{"compound": "Cu3Y3CdMg2", "space_group": "Amm2", "system": "-0.75% biaxial strain in the (001) plane", "method": "DFT-HSE06", "calculated E_gap [eV]": 0.00}
{"compound": "Cd3SrLi9", "space_group": "C2/m", "method": "DFT-r2SCAN", "volume [Å³/atom]": 22.1}
{"compound": "HgCu2GeSeS3", "space_group": "Cm", "method": "DFT-r2SCAN", "electronic contribution to the dielectric constant from r2SCAN": 11.71}
{"compound": "CrPtCoO6", "space_group": "C2/c", "method": "r²SCAN+U", "saturation magnetisation μ_0M_s [T]": 0.38, "degree of spin polarisation at the Fermi energy [%]": -100}
{"compound": "BeLiN", "space_group": "P2_1/c", "method": "DFT-r2SCAN", "2p orbital population per N atom (occupied states)": 4.5, "VBM-referenced center of mass of the occupied N 2p partial DOS [eV]": -2.13}
{"compound": "InAu3Sc4", "space_group": "R-3m", "method": "DFT-PBEsol", "volume [Å³/atom]": 19.6}
{"compound": "HgTe6", "space_group": "C2", "system": "temperature: 300, bands: hse06, carriers: electrons, doping: 19", "method": "r²SCAN's bands fitted to HSE06's (with spin-orbit coupling)", "energy gap Eg of the band structure used, at the HSE06+SOC level [eV]": 0.98}
{"compound": "ZnCdGe2P4", "space_group": "I-4", "system": "Li_Zn", "method": "DD-RSH-CAM", "(0/-) CTL above the VBM [eV]": 0.03, "(0/-) CTL below the CBM [eV]": 1.89}
{"compound": "BF2", "space_group": "P21/c", "system": "at 4 GPa", "method": "PET-OMAD-S+D3(BJ) (machine-learned potential)", "lowest zone-center optical phonon frequency (negative if imaginary) [cm⁻¹]": 89.50}
{"compound": "VAuCu2Se4", "space_group": "P-42c", "method": "DFT-r2SCAN", "volume [Å³/atom]": 23.4}
{"compound": "Sn5Se7", "space_group": "C2/m", "method": "DFT (LDA)", "remark": "doubtful: the average over energy may be far from the value at the Fermi level itself, and can even change the other way", "density of states within about 0.4 eV of the Fermi energy [states/eV per atom]": 0.315}
{"compound": "pyrochlore Ta2Sn2O7", "measured": "volume = 13.08 Å³/atom (diffraction)", "method": "DFT-r2SCAN", "volume [Å³/atom]": 13.7}
{"compound": "AlCu2Ba2", "space_group": "Immm", "method": "DFT-r2SCAN", "DOS(EF) [per eV per atom]": 0.79}
{"compound": "BST50", "space_group": "I4mm", "method": "DFT-r2SCAN", "mass per unit volume [g/cc]": 5.55, "energy above the convex hull of competing phases [meV per atom]": 10, "atomization energy per atom [eV per atom]": 6.45}
{"compound": "InSbO3", "space_group": "R-3", "system": "two-dimensional (2D) nanosheet, 1 layer", "method": "MS0", "remark": "doubtful: it includes the strain energy of another functional's geometry", "formation energy [eV per atom]": -1.52}
{"compound": "In2Co2Ge", "space_group": "P-3m1", "method": "DFT-PBEsol", "bulk elastic modulus [GPa]": 132}
{"compound": "Si(001) with a C49-TiSi2 overlayer, with Ga segregation", "method": "DFT-r2SCAN", "interfacial energy γ [J/m^2]": 1.57}
{"compound": "GaInCu2S4", "space_group": "I-4", "system": "n-type carriers", "method": "HSE06 with spin–orbit coupling", "Seebeck coefficient α for a doping density of 1e+18/cm³ at 300 K [μV/K]": -274, "Seebeck coefficient α for a doping density of 1e+19/cm³ at 300 K [μV/K]": -108, "Seebeck coefficient α for a doping density of 1e+20/cm³ at 300 K [μV/K]": -29}
{"compound": "PtCoF6", "space_group": "R-3", "system": "at 600 K", "method": "r²SCAN+U", "κL along a [W/mK]": 3.9, "κL along b [W/mK]": 3.9, "lattice part of the thermal conductivity along c [W/mK]": 5.3}
{"compound": "Fe10Cr2Y", "space_group": "Immm", "method": "DFT-r2SCAN", "formation energy [eV per atom]": 0.10}
{"compound": "a-B10Co40Fe50", "method": "DFT-r2SCAN", "remark": "a learned potential made the glass; some cells are partly ordered", "isochoric specific heat capacity from harmonic phonons at 500 K [J g⁻¹ K⁻¹]": 0.454, "isochoric specific heat capacity from harmonic phonons at 600 K [J g⁻¹ K⁻¹]": 0.460}
{"compound": "InSc2N3", "space_group": "P-3m1", "system": "at 4 GPa", "method": "DFT-r2SCAN", "lowest zone-center optical phonon frequency (negative if imaginary) [cm⁻¹]": 130.7, "direction-averaged lattice contribution to the thermal conductivity at 300 K [W/mK]": 16.77, "lattice thermal conductivity perpendicular to the c axis at 300 K [W/mK]": 18.60, "lattice thermal conductivity in the c direction at 300 K [W/mK]": 13.13, "directionally averaged lattice thermal conductivity at 300 K without isotope scattering [W/mK]": 16.80}
{"compound": "interface of InAs with In0.125Al0.875As0.25Sb0.75 on a (001) GaSb substrate", "method": "HSE06 with spin–orbit coupling", "band offset CBM(In0.125Al0.875As0.25Sb0.75) − CBM(InAs) [eV]": 1.299, "band offset VBM(InAs) − VBM(In0.125Al0.875As0.25Sb0.75) [eV]": -0.151, "calculated Eg(InAs) [eV]": 0.263, "calculated Eg(In0.125Al0.875As0.25Sb0.75) [eV]": 1.410}
{"compound": "BaSn2O4H2", "space_group": "P2_1/m", "system": "n-type carriers", "method": "r²SCAN with spin–orbit coupling", "highest power factor normalised by the relaxation time at 300 K [×10¹⁰ W/(m K² s)]": 8.3, "highest power factor normalised by the relaxation time at 600 K [×10¹⁰ W/(m K² s)]": 25, "highest power factor normalised by the relaxation time at 900 K [×10¹⁰ W/(m K² s)]": 44}